Simulation summary

| Crystal | Space group | Method | Result | expt. |
|---|---|---|---|---|
| Ag2RhF6 | P42/mnm | r2SCAN | Curie temperature 85 K; mean field temperature 101 K; Curie Weiss temperature 101 K; magnon bandwidth 67 meV | - |
| FrMn2F6 | Fd-3m, #227 | r2SCAN | Curie temperature 304 K; mean field temperature 471 K; Curie Weiss temperature 471 K; magnon bandwidth 78 meV | - |
| LiCrGe2O6 | C2/c, #15 | r2SCAN+U | Curie temperature 11 K; mean field temperature 22 K; Curie Weiss temperature 22 K; magnon bandwidth 7.1 meV; spin wave stiffness 7.8 meV Å²; exchange stiffness 0.08 pJ/m | LiCrGe2O6 (P21/c): Curie-Weiss temperature -6.5 K |
| CaY2RhO6 | P21/c, #14 | r2SCAN | Curie temperature 19 K; mean field temperature 27 K; Curie Weiss temperature 27 K; magnon bandwidth 26 meV; spin wave stiffness 61 meV Å²; exchange stiffness 0.19 pJ/m | - |
| Sr9Cr5O18 | Cmc21, #36 | r2SCAN | Curie temperature 71 K; mean field temperature 166 K; Curie Weiss temperature -105 K | - |
| Hf2Ti3Ir | P63/mmc, #194 | r2SCAN | Curie temperature 32 K; mean field temperature 41 K; Curie Weiss temperature 41 K; magnon bandwidth 99 meV | - |
| BaFe(SeO4)2 | P-1, #2 | r2SCAN+U | Curie temperature 1.3 K; mean field temperature 3.5 K; Curie Weiss temperature 3.5 K; magnon bandwidth 0.82 meV | - |
| HfTiMnIn | P4mm | r2SCAN | Curie temperature 1200 K; mean field temperature 1740 K; Curie Weiss temperature 1740 K; magnon bandwidth 460 meV | - |